Experimental results

- Ba4Ag3Ge20 (Pm-3n, 54 atoms per cell, diffraction): unit-cell volume (experimental) 1274 Å³
- MnH14C4N8O6 (P-1, 33 atoms per cell, 293 K, diffraction): unit-cell volume (experimental) 310 Å³
- SrCl2 (Fm-3m, Z = 4, 295 K): unit-cell volume (experimental) 339.3 Å³
- KMgPH2O5 (Pmn21, 20 atoms per cell, 224 K, diffraction): unit-cell volume (experimental) 218.9 Å³
- Cs3Mo2O6F3 (P63/mmc, 28 atoms per cell, diffraction): unit-cell volume (experimental) 533.8 Å³
- PbC6O3N4H6 (P-1, 40 atoms per cell, 150 K, diffraction): unit-cell volume (experimental) 422.6 Å³
- CdS (P63mc, Z = 2, 300 K): unit-cell volume (experimental) 99.54 Å³
- Ni3S2 (R32, hexagonal axes, Z = 3, diffraction): unit-cell volume (experimental) 199.1 Å³
- Sr2H3NO6 (P-62m, Z = 1, 293 K, diffraction): unit-cell volume (experimental) 134.4 Å³
- C8H4FN3O3 (P-1, Z = 2, 293 K, diffraction): unit-cell volume (experimental) 401.7 Å³
- Fe3C (Pnma, 16 atoms per cell, diffraction): unit-cell volume (experimental) 154.1 Å³
- FeSi2 (P4/mmm, Z = 1, diffraction): unit-cell volume (experimental) 37.41 Å³
- Cs3Cu2I5 (Pnma, 40 atoms per cell, diffraction): unit-cell volume (experimental) 1704 Å³
- BaZnFeF7 (P21/c, Z = 4, 293 K, diffraction): unit-cell volume (experimental) 534.8 Å³
- ZrMo2 (Fd-3m, Z = 8): unit-cell volume (experimental) 435.5 Å³
- CdF2 (Fm-3m, Z = 4, before shock compression): unit-cell volume (experimental) 156.1 Å³
- V3Sb (Pm-3n, 8 atoms per cell, powder): unit-cell volume (experimental) 119.1 Å³
- V4C3 (ζ, R-3m, hexagonal axes, Z = 3, single crystal, hexagonal cell, carbon-deficient): unit-cell volume (experimental) 205.1 Å³
- RbGd2CuS4 (Cmcm, 32 atoms per cell, 153 K, diffraction): unit-cell volume (experimental) 758.1 Å³
- BeZrSi (B8_2, P63/mmc, Z = 2): unit-cell volume (experimental) 86.76 Å³
- SnTe (Fm-3m, Z = 4): unit-cell volume (experimental) 251.7 Å³
- LiNO3 (R-3c, hexagonal axes, 30 atoms per cell, single crystal, single-crystal X-ray diffraction): unit-cell volume (experimental) 290.1 Å³
- YV6Sn6 (P6/mmm, Z = 1, single crystal, single-crystal X-ray diffraction): unit-cell volume (experimental) 243.1 Å³
- SnS (cubic, P213, Z = 32): unit-cell volume (experimental) 1562 Å³
- SrTeO4 (Pbcn, 24 atoms per cell, 295 K, diffraction): unit-cell volume (experimental) 369.6 Å³
- MoTe2 (2H, P63/mmc, 6 atoms per cell, slightly Te-deficient, MoTe2-x with x 0.01 to 0.1): unit-cell volume (experimental) 149.8 Å³
- Nd (P63/mmc, 4 atoms per cell, diffraction): unit-cell volume (experimental) 136.7 Å³
- Cs2AgSbCl6 (Fm-3m, Z = 4, 213 K, diffraction): unit-cell volume (experimental) 1213 Å³
- La4Ge3 (I-43d, 28 atoms per cell, powder X-ray diffraction): unit-cell volume (experimental) 818.4 Å³
- Pr2(Zn2Ge)3 (P-62m, 11 atoms per cell, X-ray powder diffraction): unit-cell volume (experimental) 207.9 Å³
- BaF2 (Fm-3m, Z = 4, single crystal): unit-cell volume (experimental) 236.5 Å³
- C10H4I2O3 (P-1, Z = 2, 100 K, diffraction): unit-cell volume (experimental) 517.5 Å³